The first ionization potential of bismuth is 703 kJ/mol.

The element polonium has a first ionization potential of 812 kJ/mol.